Simulation summary

Al2AuNb (P4/mmm), biaxially strained by +2% in the (100) plane, cell otherwise fixed | DFT-HSE06 | lowest Γ-point phonon frequency excluding acoustic modes (imaginary reported as negative): 64.49 cm^-1
BBaFO3Zn (P-6), V_O center | DFT-HSE06 (remark: further charges may be stable) | E(0/2+) - E_VBM: 3.03 eV | E_CBM - E(0/2+): 2.45 eV
AgCa2Ge3 (Fmmm) | DFT-r2SCAN | density of electronic states at εF: 0.17 per eV per atom
NiBi2/β-Ga2O3(100) contact | r²SCAN with HSE06 band edges (remark: this method failed its lab check) | Schottky barrier Φn: 0.36 eV | Schottky barrier Φp: 3.82 eV
Th7N8 (Fm-3m) | DFT-r2SCAN | V/N: 18 A^3/atom
Nd2NiO4 (I4/mmm) | r²SCAN+U (remark: 4f levels left out) | calculated min. direct gap: 2.26 eV
Ag5As (Amm2) | DFT-r2SCAN | reflectivity at 450 nm: 64 % | reflectivity at 550 nm: 72 % | reflectivity at 633 nm: 73 % | reflectivity at 650 nm: 72 %
K2BeSnS4 (I-4) | r²SCAN+rVV10 | calculated lowest direct energy gap with spin–orbit effects: 2.87 eV
C30H28CuN8O6S2 (P-1) | r²SCAN+rVV10 | elastic modulus c45: 1.6 GPa | elastic modulus c46: 0.0 GPa | elastic modulus c56: -0.7 GPa
wurtzite GaP, O_P center | DFT-HSE06 | E(0/1+) - E_VBM: 1.25 eV | E_CBM - E(0/1+): 0.92 eV | E(1-/0) - E_VBM: 1.34 eV | E_CBM - E(1-/0): 0.83 eV [observed: GaP (F-43m): defect level above the valence band 1.452 eV (for O, deep donor, O0/O+ transition, P site); GaP (zincblende, F-43m): defect level below the conduction band 0.896 eV (for O, donor, P site)]
F5Hg2Rb (Immm) | DFT-r2SCAN | a: 3.629 angstrom | b-axis length: 5.909 angstrom | c lattice constant: 11.95 angstrom
F6IrY (R-3), V_F center | r²SCAN with HSE06 band edges | E(0/1+) - E_VBM: 0.97 eV | E_CBM - E(0/1+): 3.53 eV | E(1-/0) - E_VBM: 2.28 eV | E_CBM - E(1-/0): 2.22 eV
LT-GePtTi | MACE-MPA-0+D3(BJ) (machine-learned potential) | V/N: 17 A^3/atom
rock-salt YbS (Fm-3m) | B3LYP | heat of formation: -2.3 eV/atom [observed: formation enthalpy -97.9 kcal/mol (298 K)]
AlMoW2 (P4_2/mmc) | DFT-r2SCAN | density of electronic states at εF: 0.40 per eV per atom
C3Ti2V2 (C2/m) | HISS | density of states N(E) averaged over approximately EF ± 0.2 eV: 0.270 states/eV per atom
Ba2Pd5Au12 (R-3m) | DFT-r2SCAN | V/N: 20 A^3/atom
AlKPo2 (I4/mcm) | r²SCAN+rVV10 | heat of formation: -0.7 eV/atom
Ca3GeO (Imma), +2% uniaxial strain along [100], other dimensions held | DFT-HSE06 | calculated band-gap energy: 0.6 eV [observed: unstrained Ca3GeO (Imma): band gap 0.8 eV (powder, diffuse reflectance)]
Cl6CsHgRh (P312) | r²SCAN+rVV10 | number of electrons in occupied 5p states per Cs atom: 6.0 | mean energy of the filled cesium 5p states measured from the valence band edge: -6.94 eV | number of electrons in occupied 5d states per Hg atom: 10 | mean energy of the filled mercury 5d states measured from the valence band edge: -5.45 eV | number of electrons in occupied 4d states per Rh atom: 7.6 | mean energy of the filled rhodium 4d states measured from the valence band edge: -1.97 eV
C10H11N3O2 (P-1) | r²SCAN+rVV10 | shortest H–N bond length: 1.01 angstrom | shortest C–H bond length: 1.08 angstrom | shortest C–N bond length: 1.16 angstrom | shortest O–N bond length: 1.23 angstrom | nearest-neighbour C–C distance: 1.37 angstrom
Ba4P3 (Pbam) | r²SCAN+rVV10 | K0: 35 GPa
MoSSe monolayer (Se side down) contacted by ZrSiTe | r²SCAN+rVV10 | unrelaxed work of separation W_sep: 0.293 J/m² | vertical distance between the monolayer and the surface: 3.587 angstrom | contact work function: 4.911 eV | shift of the vacuum level caused by the 2D overlayer: 0.787 eV
Sb(0001) (R-3m) on top of InGaZnO4(11-20) (R3m) | r²SCAN+rVV10 (remark: this method failed a lab check: work of separation) | work per unit area to separate the interface into two free surfaces: 0.53 J/m²